| crystal | space group | case | lab value | method | remark | result |
|---|---|---|---|---|---|---|
| CuHg2BS4 | No. 82 | H_i center, under the most favorable growth conditions for the defect | - | r2SCAN with HSE06 band edges | - | defect formation energy of the +1 charge state for EF at the valence band edge 0.48 eV; defect formation energy of the 0 charge state for EF at the valence band edge 1.73 eV; defect formation energy of the -1 charge state for EF at the valence band edge 3.04 eV |
| BaAu5Si2 | No. 62 | - | - | r²SCAN | - | Ba 5p PDOS per atom integrated over occupied states 6.0; occupied Ba 5p band centre relative to EF -13.85 eV; Au 5d PDOS per atom integrated over occupied states 9.7; occupied Au 5d band centre relative to EF -4.99 eV; Si 3p PDOS per atom integrated over occupied states 3.2; occupied Si 3p band centre relative to EF -4.02 eV |
| Pd9CuGa2 | P4/mmm | - | - | r²SCAN | - | Pd 4d PDOS at EF (states/eV/Pd atom) 1.00; Cu 3d PDOS at EF (states/eV/Cu atom) 0.36; Ga 4s PDOS at EF (states/eV/Ga atom) 0.21; Ga 4p PDOS at EF (states/eV/Ga atom) 0.19 |
| AgGaTe2 (silver gallium ditelluride) | No. 160 | 300 K | AgGaTe2 (I-42d): thermal conductivity = 1.94 W/(m K) (polycrystal, 295 K, laser flash); AgGaTe2 (chalcopyrite, I-42d): thermal conductivity = 1 W/(m K) (300 K) | r2SCAN+rVV10 | metallic, and in good metals electrons carry most of the heat; the lattice part leaves out scattering by electrons, so may be too high | lattice contribution to the thermal conductivity parallel to a 1.7 W/m-K; lattice contribution to the b-axis thermal conductivity 1.7 W/m-K; lattice thermal conductivity along [001] 1.2 W/m-K |
| Ca3MnN3 | P63/m | - | - | r²SCAN | - | electric field gradient (EFG) Vzz at calcium nuclei 5.15 ×10²¹ V/m²; EFG asymmetry parameter η at the Ca site 0.27; modulus of the calcium nuclear quadrupole coupling e²Qq/h 5.08 MHz; highest pure quadrupole resonance frequency of calcium 1.08 MHz; electric field gradient (EFG) Vzz at manganese nuclei -2.05 ×10²¹ V/m²; EFG asymmetry parameter η at the Mn site 0.00 |
| BaSrMgSe3 | Pnma | - | - | r2SCAN+rVV10 | - | ΔE_hull 30 meV atom⁻¹; cohesive energy Ec 4.41 eV/atom; theoretical density 4.63 g/cm³ |
| LaAuCu2 | - | (11-20) film, about 9 Å thick (on the ordered crystal's own axes), with Zn for the outermost Au | - | GGA-PBEsol | doubtful | density of electronic states g(E) within roughly 0.2 eV on either side of the Fermi level 0.772 states/eV per atom |
| BaAgSn | No. 44 | - | - | r²SCAN | - | bulk modulus B0 41 GPa |